Calculated properties

compound & space group & system & theory & result & measured \\
\hline
Ir4NbMg3 & Cmmm, #65 & - & PBEsol+DMFT & electronic heat capacity coefficient γ 5.680 mJ/(mol K²) & - \\
Sc2CuB4O10 & P2_1/c, #14 & - & r2SCAN & isochoric heat capacity (50 K) 15 J/(mol K); isochoric heat capacity (100 K) 66 J/(mol K); isochoric heat capacity (200 K) 167 J/(mol K); isochoric heat capacity (298 K) 243 J/(mol K); isochoric heat capacity (600 K) 354 J/(mol K); isochoric heat capacity (1000 K) 396 J/(mol K) & - \\
Cu2CoZr & Fmmm, #69 & - & PBEsol+DMFT & electronic heat capacity coefficient γ 3.852 mJ/(mol K²) & - \\
Au3CuNi2Pt6Ir4 & P1, #1 & - & PBEsol+DMFT & electronic heat capacity coefficient γ 49.12 mJ/(mol K²) & - \\
Pb3Ni2IrLa3 & P-62m, #189 & -1.5% isotropic strain within the (0001) plane & PBEsol+DMFT & electronic heat capacity coefficient γ 12.168 mJ/(mol K²) & - \\
Ga4IrSr & Pmma, #51 & - & r2SCAN & energy above hull 37 meV/atom; cohesive energy 3.91 eV/atom; states at Fermi level 0.26 per eV per atom; unenhanced Sommerfeld coefficient 3.66 mJ/(mol K²); density 7.93 g/cm³; formation energy with spin-orbit coupling -0.529 eV/atom & - \\
Ni5Ge & C2/m, #12 & keeping the Pd5Ge lattice & PBEsol+DMFT & electronic heat capacity coefficient γ 62.34 mJ/(mol K²) & - \\
GdAsO4 & I41/amd & - & r2SCAN, quasi-harmonic to first order, at constant pressure, with the electrons' part, if any & heat capacity at constant pressure at 300 K by r2SCAN 111.6 J/(mol K) & - \\
TiNbAuAl & Pmmm & - & r2SCAN & energy above hull 48 meV/atom; cohesive energy 4.95 eV/atom; states at Fermi level 0.68 per eV per atom; unenhanced Sommerfeld coefficient 6.44 mJ/(mol K²); density 9.15 g/cm³; formation energy with spin-orbit coupling -0.442 eV/atom & - \\
SrRh2B2N & I4/mmm & - & r2SCAN & energy above hull 0.0 meV/atom; cohesive energy 5.84 eV/atom; states at Fermi level 0.24 per eV per atom; unenhanced Sommerfeld coefficient 3.36 mJ/(mol K²); density 7.26 g/cm³ & - \\
Au2Pd5Y & Pbam, #55 & - & r2SCAN & energy above hull 7 meV/atom; cohesive energy 4.44 eV/atom; states at Fermi level 0.28 per eV per atom; unenhanced Sommerfeld coefficient 5.36 mJ/(mol K²); density 12.62 g/cm³; formation energy with spin-orbit coupling -0.508 eV/atom & - \\
ThCr2Si2-type BaRu2As2 & I4/mmm & - & r2SCAN & electron phonon coupling lambda 0.22; three lowest branches share of lambda 31 %; superconducting temperature 0.00 K; superconducting temperature anisotropic 0.00 K; Sommerfeld coefficient with phonon enhancement 4.8 mJ/(K² mol of formula units); states of both spins at Fermi level 0.34 per eV per atom & Sommerfeld coefficient 4.9 mJ/(mol K²) (below 8 K, from the heat capacity, on a polycrystal) \\
RhCu & R-3m & on the lattice of PtCu & PBEsol+DMFT & electronic heat capacity coefficient γ 8.898 mJ/(mol K²) & - \\
Fe3Ni12Si & P4/mmm & - & r2SCAN & energy above hull 11 meV/atom; cohesive energy 4.85 eV/atom; states at Fermi level 0.61 per eV per atom; unenhanced Sommerfeld coefficient 23.0 mJ/(mol K²); density 8.69 g/cm³ & - \\
TaK3F8 & P6_3mc, #186 & - & r2SCAN & vibrational entropy (50 K) 43 J/(mol K); vibrational entropy (100 K) 120 J/(mol K); vibrational entropy (200 K) 250 J/(mol K); vibrational entropy (298 K) 347 J/(mol K); vibrational entropy (600 K) 539 J/(mol K); vibrational entropy (1000 K) 688 J/(mol K) & - \\
LaMgNi8B2 & P6/mmm & - & r2SCAN & energy above hull 0.0 meV/atom; cohesive energy 4.94 eV/atom; states at Fermi level 0.27 per eV per atom; unenhanced Sommerfeld coefficient 7.6 mJ/(mol K²); density 7.50 g/cm³ & - \\